- tetragonal RuCaSi3 [I4mm, #107]: r2SCAN meta-GGA heat of formation -0.49 eV atom⁻¹
- orthorhombic EuCuCmTe3 [Cmcm, #63]: r2SCAN+rVV10 V/N 29.3 Å³/atom
- monoclinic PtVS4 [C2/m, #12], neutral missing Pt atom, 36-atom supercell: rVV10 D(E) averaged from about 0.4 eV below to about 0.4 eV above EF 0.347 states/eV per atom, spin polarisation near the Fermi level 31.62 %, total spin magnetic moment of the cell 5.837 μB, largest atomic spin magnetic moment 1.340 μB
- tetragonal Sr2GeO4 [I4/mmm, #139]: r2SCAN meta-GGA V/N 13.0 Å³/atom
- hexagonal AuNaRbH3 [P63/mmc, #194]: HSE06 hybrid DFT calculated smallest direct band-gap energy Eg,dir 3.26 eV, bandgap calculated with spin–orbit coupling (SOC) 2.80 eV, calculated direct band gap with SOC 3.16 eV
- Sc3CN [P3m1]: r2SCAN meta-GGA total magnetic moment per atom 0.00 μB per atom
- tetragonal Ga16Pt3Y4 [P4/mmm, #123]: r2SCAN meta-GGA CIE L* 82, CIELAB a* 1, colour coordinate b* 1, CIE 1976 a,b chroma 1
- HfZr2NiIr2Al3 [Amm2]: r2SCAN meta-GGA shear modulus G 69.2 GPa, Young's modulus 183 GPa, Poisson's ratio (μ) 0.32, density ρ 9.77 g cm⁻³, B 170 GPa, universal anisotropy index A^U 1.8
- trigonal PdFeSb2 [P-3m1, #164], double counting: fixed, bands: r2scan, kelvin: 600: r2SCAN+DMFT at 600 K with a fixed double counting share of the density of states projected onto magnetic ions at the poorer gap edge in dynamical mean-field theory (0 if there is no gap or a wide band sets it) 0.00 %
- monoclinic Sn3P2O8 [P21/c, #14]: r2SCAN meta-GGA incompressibility 16 GPa
- rhombohedral Mo6YbS8 (01-12) [R-3, #148], S termination above a half-occupied layer of S and Mo: r2SCAN meta-GGA direction-averaged surface stress (tensile positive) 0.7 N/m
- trigonal In2AuLa3 [P-3m1, #164]: r2SCAN meta-GGA photon-energy span of the hyperbolic band 0.00 eV, C* (CIE L*C*h) 5, CIELAB lightness 81, CIELAB a* -5, CIELAB b* 2, smallest principal plasma frequency ħω_p 2.86 eV
- fcc Co (111)/cubic CaTe (100): r2SCAN+rVV10 shortest interatomic distance across the interface 2.67 Å, interfacial dipole energy 1.74 eV
- orthorhombic SiH3Br [Cmc21, #36], at 4 GPa: DFT-LDA minimum optical phonon frequency ω_min at the Γ point (imaginary modes negative) 51.98 cm-1
- CsCd13 [Fm-3c]: r2SCAN meta-GGA elastic tensor component C11 95.8 GPa, elastic tensor component C12 23.9 GPa, elastic tensor component C44 27.1 GPa
- tetragonal Sr6BP5O20 [I-4c2, #120]: r2SCAN meta-GGA r2SCAN band gap without spin-orbit coupling 5.48 eV
- spinel Sn3N4 [Fd-3m, #227]: r2SCAN0 heat of formation 0.12 eV atom⁻¹
- tetragonal Pd3RuLa2Ge4 [P-4m2, #115]: r2SCAN meta-GGA (remark: metallic, and in good metals electrons carry most of the heat) B/G 2.43, vl 4.76 km s⁻¹, transverse speed of sound 2.45 km s⁻¹, Debye sound velocity vD 2.75 km s⁻¹, Debye temperature TD 306 K, κ_min 0.75 W/(m·K)
- Mg3ZnAl3Ge2 [P-62m]: r2SCAN meta-GGA imaginary part of the interband dielectric function at 3 eV 23, imaginary part of the interband dielectric function at 5 eV 4.7
- cubic Laves phase Ni2Hf (100), a half-occupied layer of Hf termination above 2 Ni: r2SCAN meta-GGA γ_surf 2.31 J m⁻²
- orthorhombic Rh5Sc2Si [Pbam, #55]: r2SCAN meta-GGA absorption cross section per unit volume of a small sphere in water from 400 to 700 nm 11 μm²/μm³, absorption cross section per unit volume of a small sphere in water from 700 to 1350 nm 6.0 μm²/μm³
- cubic Cs2MnAlC6N6 [Fm-3m, #225]: r2SCAN+rVV10 absolute Raman efficiency of the dominant line in the 1800–2800 cm⁻¹ window 775.3 10⁻⁹ per cm and steradian
- triclinic C18H14F4I2N2S2 [P-1, #2]: r2SCAN+rVV10 mean C Bader volume 9.8 Å^3, mean H Bader volume 6.9 Å^3, mean N Bader volume 13.8 Å^3, mean S Bader volume 25.6 Å^3, mean I Bader volume 44.2 Å^3, mean F Bader volume 15.7 Å^3
- orthorhombic Zn6Au5Ag [Immm, #71]: r2SCAN meta-GGA incompressibility 128 GPa
- orthorhombic Sc2SrSe4 [Pnma, #62]: r2SCAN+rVV10 nearest-neighbour bond length d(Sc–Se) 2.66 Å, nearest-neighbour bond length d(Sr–Se) 3.13 Å
- hexagonal Lu5Ge3 [P63/mcm, #193]: DFT (PBEsol) heat of formation -0.82 eV atom⁻¹ [lab value: formation enthalpy -745 kJ/mol (at 298 K)]
- monoclinic C10H10Cl2N6O2Zn [P21/m, #11]: r2SCAN+rVV10 VB1–VB2 splitting 0.00 eV
- rhombohedral Zn2Cu2PdTi2 [R-3m, #166], neutral Pd on the Zn site, 28-atom cell, chemical potentials of the pure elements: DFT (PBEsol) (remark: doubtful: the cell isn't fully relaxed) defect formation energy -0.09 eV
- Zr2RuGa3 [P63/mmc], (11-20) surface: r2SCAN meta-GGA γ_surf 1.70 J m⁻²
- tetragonal In5PSb4 [I-4, #82]: PET-OMat-S+D3(BJ) (machine-learned potential) minimum optical phonon frequency ω_min at the Γ point (imaginary modes negative) 44.90 cm-1, direction-averaged lattice contribution to the thermal conductivity at room temperature 7.234 W/(m·K), 300 K lattice thermal conductivity (LTC) transverse to the c axis 7.478 W/(m·K), c-axis component of the lattice thermal conductivity tensor at room temperature 6.745 W/(m·K), average κL at room temperature (isotopically pure) 7.259 W/(m·K)
- monoclinic C9H6O3OsTe [P21/c, #14], 189Os Mössbauer effect: r2SCAN+rVV10 Os Mössbauer isomer shift with respect to the ¹⁸⁹Ir source -0.22 mm/s
- AgCu2AsTe4 [I-42m], +1.6% biaxial strain in the (001) plane: HSE06 hybrid DFT (remark: doubtful) calculated band-gap energy 0.28 eV